Simulation summary

Crystal; Symmetry; Functional; Result; measured
C4H9ClO2S; P21/c; r2SCAN+rVV10; "mean Bader atomic volume of carbon 9.1 Å³; mean Bader atomic volume of hydrogen 5.2 Å³; mean Bader atomic volume of oxygen 17.4 Å³; mean Bader atomic volume of sulfur 16.4 Å³; mean Bader atomic volume of chlorine 33.0 Å³"; -
Sc2CoSi2; C2/m; r2SCAN meta-GGA; "square root of the per-axis mean-square displacement (MSD) of Sc at 0 K 0.044 angstrom; square root of the per-axis mean-square displacement (MSD) of Co at 0 K 0.040 angstrom; square root of the per-axis mean-square displacement (MSD) of Si at 0 K 0.047 angstrom"; -
rhombohedral Br6 Ir1 K2 Na1; R-3, No. 148; r2SCAN+rVV10; E_form -1.27 eV atom⁻¹; -
Be2(BO3)(OH); Pbca; B3LYP; volume 8.4 Å³ per atom; volume 8.25 Å³/atom (diffraction)